Simulation summary

formula	space group	system	experiment	method	remark	result
Al₃PtTi₂	Cmmm	-	-	r2SCAN	-	logarithmic volume derivative of the magnetic moment 2.30; bulk modulus B 144 GPa
BeP2	C2/c	As on P's site, site 4e at 0 0.56 0.25, in the growth that favours it most	-	r2SCAN with HSE06 band edges	-	midgap formation energy 0.07 eV
B3 BeSe	-	-	BeSe (F-43m): highest zone-centre phonon = 501 cm⁻¹ (film, Raman scattering)	r2SCAN	without LO-TO splitting	top zone-centre optical mode 496 1/cm
Ga₂LaPd₄Y	P-6m2	-	-	r2SCAN	-	DOS at EF 0.48 per eV per atom
ZrRh	Pnma	(001) surface, ending in Zr over Rh	-	r2SCAN	-	azimuthally averaged tensile surface stress 2.5 N/m
K₄O₈P₂Pd	C2/m	-	-	r2SCAN	-	r2SCAN gap without SOC 2.44 eV
tetragonal ZnSiAs₂(110)/tetragonal Si₃Ge(112) [diamond structure (110)] junction	-	-	-	r2SCAN+rVV10 with dielectric-dependent hybrid r2SCAN band edges	not checked against measurements	valence band discontinuity ΔEv (positive if higher in the film) -0.40 eV; conduction band discontinuity ΔEc (positive if higher in the film) 0.57 eV
Cr₂Ga₄O₉	P-3c1	-	-	r2SCAN+U	-	net magnetic moment μ 0.00 μB/atom